DFT results

FeBi<sub>12</sub>O<sub>20</sub> (#23)
functional: r2SCAN+U
isochoric heat capacity (50 K): 221 J/(mol K)
isochoric heat capacity (100 K): 396 J/(mol K)
isochoric heat capacity (200 K): 597 J/(mol K)
isochoric heat capacity (298 K): 693 J/(mol K)
isochoric heat capacity (600 K): 785 J/(mol K)
isochoric heat capacity (1000 K): 808 J/(mol K)

Bi<sub>2</sub>Sr<sub>2</sub>O<sub>2</sub>S<sub>3</sub> (#12)
functional: r²SCAN
vibrational entropy (50 K): 42.3 J/(mol K)
vibrational entropy (100 K): 115.2 J/(mol K)
vibrational entropy (200 K): 227.7 J/(mol K)
vibrational entropy (298 K): 306.0 J/(mol K)
vibrational entropy (600 K): 454.5 J/(mol K)
vibrational entropy (1000 K): 567.9 J/(mol K)

Al<sub>2</sub>Ru (#139)
functional: GGA-PBEsol
lowest optical phonon at the zone centre (negative if imaginary): 252.2 cm⁻¹
mean linear thermal expansion coefficient at 300 K: 8.094 10⁻⁶/K
thermal expansion coefficient across the c axis at 300 K: 6.489 10⁻⁶/K
thermal expansion coefficient along the c axis at 300 K: 11.30 10⁻⁶/K
mean Grüneisen parameter at 300 K: 1.668
heat capacity at constant pressure at 300 K: 65.22 J/(mol K)
observed: Al2Ru (orthorhombic TiSi2 type, Fddd): heat capacity 62.01 J/(mol K) (ceramic, 300 K, laser flash)

CuNi<sub>2</sub>Sc<sub>5</sub> (#140)
functional: r²SCAN
energy above hull: 34 meV/atom
cohesive energy: 4.45 eV/atom
states at Fermi level: 0.90 per eV per atom
unenhanced Sommerfeld coefficient: 17.04 mJ/(mol K²)
density: 4.54 g/cm³

Bi<sub>4</sub>AgLa<sub>2</sub> (#115)
functional: r2SCAN+rVV10
energy above hull: 53 meV/atom
cohesive energy: 3.84 eV/atom
states at Fermi level: 0.49 per eV per atom
unenhanced Sommerfeld coefficient: 8.05 mJ/(mol K²)
density: 9.40 g/cm³
formation energy with spin-orbit coupling: -0.739 eV/atom

Sn<sub>2</sub>ZnCuAs<sub>4</sub> (#82)
functional: r2SCAN+rVV10
energy above hull: 33 meV/atom
cohesive energy: 3.25 eV/atom
states at Fermi level: 0.33 per eV per atom
unenhanced Sommerfeld coefficient: 6.24 mJ/(mol K²)
density: 5.71 g/cm³
formation energy with spin-orbit coupling: -0.126 eV/atom

IrY<sub>2</sub>Ge<sub>2</sub> (#12)
functional: r²SCAN
energy above hull: 0.0 meV/atom
cohesive energy: 5.64 eV/atom
states at Fermi level: 0.39 per eV per atom
unenhanced Sommerfeld coefficient: 4.55 mJ/(mol K²)
density: 8.26 g/cm³
formation energy with spin-orbit coupling: -1.014 eV/atom

MnBaO<sub>2</sub>Br (#63)
functional: r2SCAN+U
isochoric heat capacity (50 K): 38.0 J/(mol K)
isochoric heat capacity (100 K): 65.5 J/(mol K)
isochoric heat capacity (200 K): 91.5 J/(mol K)
isochoric heat capacity (298 K): 105.0 J/(mol K)
isochoric heat capacity (600 K): 118.5 J/(mol K)
isochoric heat capacity (1000 K): 122.5 J/(mol K)

AlMg<sub>7</sub> (#139)
functional: r²SCAN
energy above hull: 23 meV/atom
cohesive energy: 1.93 eV/atom
states at Fermi level: 0.36 per eV per atom
unenhanced Sommerfeld coefficient: 6.80 mJ/(mol K²)
density: 1.89 g/cm³

Ir<sub>6</sub>SrSiAs<sub>3</sub> (#187)
functional: r²SCAN
energy above hull: 64 meV/atom
cohesive energy: 5.75 eV/atom
states at Fermi level: 0.39 per eV per atom
unenhanced Sommerfeld coefficient: 10.0 mJ/(mol K²)
density: 14.32 g/cm³
formation energy with spin-orbit coupling: -0.464 eV/atom

Cu<sub>2</sub>AcKSb<sub>2</sub> (#164)
functional: r2SCAN+rVV10
energy above hull: 27 meV/atom
cohesive energy: 3.76 eV/atom
states at Fermi level: 0.17 per eV per atom
unenhanced Sommerfeld coefficient: 2.40 mJ/(mol K²)
density: 6.37 g/cm³
formation energy with spin-orbit coupling: -0.662 eV/atom

Ni<sub>5</sub>Ba<sub>6</sub>O<sub>15</sub> (#155)
functional: r2SCAN+U
isochoric heat capacity (50 K): 112 J/(mol K)
isochoric heat capacity (100 K): 242 J/(mol K)
isochoric heat capacity (200 K): 419 J/(mol K)
isochoric heat capacity (298 K): 515 J/(mol K)
isochoric heat capacity (600 K): 608 J/(mol K)
isochoric heat capacity (1000 K): 634 J/(mol K)

Zn<sub>3</sub>AuAg (#63)
functional: r²SCAN
energy above hull: 65 meV/atom
cohesive energy: 2.22 eV/atom
states at Fermi level: 0.26 per eV per atom
unenhanced Sommerfeld coefficient: 3.05 mJ/(mol K²)
density: 10.22 g/cm³
formation energy with spin-orbit coupling: -0.087 eV/atom

CuCo<sub>3</sub>Sc<sub>4</sub> (#123)
functional: r²SCAN
energy above hull: 0.0 meV/atom
cohesive energy: 4.57 eV/atom
states at Fermi level: 0.46 per eV per atom
unenhanced Sommerfeld coefficient: 8.64 mJ/(mol K²)
density: 5.47 g/cm³

amorphous Ni<sub>0.59</sub>Ti<sub>0.25</sub>Nb<sub>0.09</sub>Zr<sub>0.07</sub> alloy
functional: r²SCAN
remark: a learned potential made the glass
states at Fermi level: 0.81 per eV per atom
bare Sommerfeld coefficient: 2.3 ×10⁻⁴ k_B/K per atom

VB<sub>2</sub> (#166)
functional: PBEsol+DMFT
electronic heat capacity coefficient γ: 1.164 mJ/(mol K²)
observed: VB2 (P6/mmm): Sommerfeld coefficient 4.83 mJ/(mol K²)

VBaN<sub>3</sub> (#11)
functional: r²SCAN
energy above hull: 28 meV/atom
cohesive energy: 5.24 eV/atom
states at Fermi level: 0.04 per eV per atom
unenhanced Sommerfeld coefficient: 0.50 mJ/(mol K²)
density: 5.04 g/cm³

Be<sub>3</sub>ZnSe<sub>4</sub> (#215)
functional: r²SCAN
vibrational entropy (50 K): 16.0 J/(mol K)
vibrational entropy (100 K): 58.4 J/(mol K)
vibrational entropy (200 K): 138.4 J/(mol K)
vibrational entropy (298 K): 200.8 J/(mol K)
vibrational entropy (600 K): 327.2 J/(mol K)
vibrational entropy (1000 K): 426.4 J/(mol K)

MgZn3Te4 (I-42m)
functional: first-order quasi-harmonic phonons in HSE06 (with r2SCAN's k-mesh correction)
mean linear thermal expansion at 300 K by HSE06: 8.3 10⁻⁶/K
mean linear thermal expansion from 300 to 1000 K by HSE06: 8.7 10⁻⁶/K
mean Grüneisen parameter at 300 K by HSE06: 0.83
thermal pressure coefficient at 300 K by HSE06: 1.09 MPa/K
Reuss bulk modulus at 300 K by HSE06: 43.2 GPa
heat capacity at constant pressure at 300 K by HSE06: 192.8 J/(mol K)

AlFeGe (#131)
functional: r²SCAN
energy above hull: 130 meV/atom
cohesive energy: 4.08 eV/atom
states at Fermi level: 0.63 per eV per atom
unenhanced Sommerfeld coefficient: 4.50 mJ/(mol K²)
density: 5.70 g/cm³

Cm<sub>2</sub>TeI<sub>2</sub> (#166)
functional: r2SCAN+rVV10
energy above hull: 23 meV/atom
cohesive energy: 4.16 eV/atom
states at Fermi level: 0.38 per eV per atom
unenhanced Sommerfeld coefficient: 1.07 ×10⁻⁴ k_B/K per atom
density: 8.27 g/cm³
net moment: 0.00 μB per formula unit

HgTl2S (R3m)
functional: r2SCAN+rVV10
energy above hull: 46 meV/atom
cohesive energy: 2.40 eV/atom
states at Fermi level: 0.10 per eV per atom
unenhanced Sommerfeld coefficient: 0.92 mJ/(mol K²)
density: 8.98 g/cm³
formation energy with spin-orbit coupling: -0.203 eV/atom

a-SiAlO<sub>x</sub>N<sub>y</sub> (Si:Al = 82:18, O:N = 77:23)
functional: r2SCAN+rVV10
remark: a learned potential made the glass
vibrational entropy at 300 K: 1.56 k_B per atom
zero-point energy: 104 meV/atom

ZnIr<sub>3</sub>Sr<sub>3</sub> (#63)
functional: r²SCAN
energy above hull: 0.0 meV/atom
cohesive energy: 4.40 eV/atom
states at Fermi level: 0.54 per eV per atom
unenhanced Sommerfeld coefficient: 8.89 mJ/(mol K²)
density: 8.92 g/cm³
formation energy with spin-orbit coupling: -0.365 eV/atom

namansilite (MnNaSi<sub>2</sub>O<sub>6</sub>)
functional: harmonic phonons in HSE06 (with PBEsol+U's Born charges)
vibrational entropy at 298 K by HSE06: 149 J/(mol K)
harmonic heat capacity at 298 K by HSE06: 166 J/(mol K)
ratio of the lowest phonon gap's upper edge to its lower (1 if there is no gap) by HSE06: 1.03
highest phonon at Γ without the LO shift by HSE06: 1039 cm⁻¹
most imaginary phonon (negative, or 0 if there is none) by HSE06: 0 cm⁻¹
lowest optical phonon at Γ (negative if imaginary) by HSE06: 128 cm⁻¹

(10-10) Ga<sub>3</sub>NiRh<sub>2</sub>Zr<sub>3</sub> surface (#189), 6.2-Å-thick slab
functional: PBEsol+DMFT
electronic heat capacity coefficient γ: 30.321 mJ/(mol K²)

Ir<sub>2</sub>BaP<sub>2</sub> (#139)
functional: r²SCAN
isochoric heat capacity (50 K): 40.5 J/(mol K)
isochoric heat capacity (100 K): 73.0 J/(mol K)
isochoric heat capacity (200 K): 103.5 J/(mol K)
isochoric heat capacity (298 K): 114.0 J/(mol K)
isochoric heat capacity (600 K): 122.0 J/(mol K)
isochoric heat capacity (1000 K): 123.5 J/(mol K)

ZrCr<sub>2</sub>Te<sub>4</sub> (#11), temperature: 800
functional: self-consistent phonons (a learned potential corrected by r2SCAN+rVV10, on DFT's structure as the potential relaxed it when warm)
lowest static frequency in the superlattice at 800 K by SCPH in a potential corrected to r2SCAN: 23 cm⁻¹
static frequency of the softest mode that doubles the cell at 800 K by SCPH in a potential corrected to r2SCAN: 23 cm⁻¹
static frequency of the lowest optical mode at Γ at 800 K by SCPH in a potential corrected to r2SCAN: 39 cm⁻¹
anharmonicity σ, with zero-point motion, at 800 K by SCPH in a potential corrected to r2SCAN: 0.36
vibrational free energy at 800 K by SCPH in a potential corrected to r2SCAN: -317.2 meV per atom
vibrational entropy at 800 K by SCPH in a potential corrected to r2SCAN: 445.2 J/(mol K)

ZrCaSb<sub>2</sub> (#166)
functional: r2SCAN+rVV10
energy above hull: 0.0 meV/atom
cohesive energy: 4.44 eV/atom
states at Fermi level: 0.20 per eV per atom
unenhanced Sommerfeld coefficient: 1.88 mJ/(mol K²)
density: 5.57 g/cm³
formation energy with spin-orbit coupling: -0.999 eV/atom

MgGeF<sub>6</sub> (#148)
functional: r²SCAN
isochoric heat capacity (50 K): 22.4 J/(mol K)
isochoric heat capacity (100 K): 64.8 J/(mol K)
isochoric heat capacity (200 K): 125.6 J/(mol K)
isochoric heat capacity (298 K): 156.0 J/(mol K)
isochoric heat capacity (600 K): 186.4 J/(mol K)
isochoric heat capacity (1000 K): 194.4 J/(mol K)

Cr2Mn (Cmcm), +1.6% biaxial strain in the (010) plane, other dimensions held
functional: PBEsol+DMFT
electronic heat capacity coefficient γ: 13.974 mJ/(mol K²)

Al<sub>3</sub>Cu<sub>7</sub>Ru<sub>2</sub> (#119), ε<sub>biax</sub> = +1% in the (001) plane
functional: PBEsol+DMFT
electronic heat capacity coefficient γ: 20.94 mJ/(mol K²)